Computed values

Ir$_3$S$_4$ (C2/m) by r²SCAN -> compression modulus 185 GPa
Sb$_2$TeSe$_2$ (Pnma) by r²SCAN+rVV10 -> compression modulus 28 GPa
Au$_5$Pd$_6$Zr (Cmmm) by r²SCAN -> compression modulus 169 GPa
Zr$_2$N$_2$O (I4/mmm) by SevenNet-l3i5 (machine-learned potential) -> compression modulus 142 GPa
Mg$_{14}$AlCr$_3$O$_{48}$C$_{14}$ (R3) by r²SCAN -> compression modulus 120 GPa
Co$_2$GeP (Pmn2$_1$) by r²SCAN -> compression modulus 194 GPa
AgSb$_3$ (R$\bar{3}$m) by r²SCAN+rVV10 -> compression modulus 70 GPa
ordered Hf$_{0.25}$Zr$_{0.75}$Al (Cm) by GGA-PBEsol -> compression modulus 117 GPa
orthorhombic CsPbBr3 (Pnma) by rev-vdW-DF2 (remark: it relaxed far from the starting structure) -> compression modulus 18 GPa; vs measured: bulk modulus 17.5 GPa (orthorhombic perovskite, 300 K, high-pressure synchrotron powder XRD)
SnTiO$_4$ (I$\bar{4}$m2) by r²SCAN -> compression modulus 187 GPa
CaF2-type Ga$_2$Pt by GGA-PBEsol -> compression modulus 133 GPa
Rb3NaMo2O8 (P-3m1) by r²SCAN -> compression modulus 29 GPa
Zn$_2$AuPd (P4/mmm) by r²SCAN -> compression modulus 148 GPa
In$_3$TlCu$_4$Te$_8$ (C2) by SevenNet-l3i5 (machine-learned potential) -> compression modulus 43 GPa
PtPd$_2$Fe$_3$ (Cmmm) by r²SCAN -> compression modulus 192 GPa
V$_2$YK$_2$RbO$_8$ (P$\bar{3}$m1) by r²SCAN -> compression modulus 51 GPa
Ga$_3$RhBa$_4$ (Pmm2) by r²SCAN -> compression modulus 24 GPa
Pd$_3$RhZr$_8$ (P4/mmm) by r²SCAN -> compression modulus 132 GPa
La$_4$CaP$_5$ (Immm) by r²SCAN+rVV10 -> compression modulus 71 GPa
TaZnO$_3$ (P$\bar{1}$) by r²SCAN -> compression modulus 161 GPa
BeIn4Se7 (C2) by r²SCAN -> compression modulus 33 GPa
NbLiCs$_2$S$_4$ (P$\bar{1}$) by r²SCAN+rVV10 -> compression modulus 20 GPa
monoclinic Al$_2$Lu$_4$O$_9$ by r²SCAN -> compression modulus 151 GPa
Cu2STe (R3m) by PET-OMAD-S (machine-learned potential) -> compression modulus 75 GPa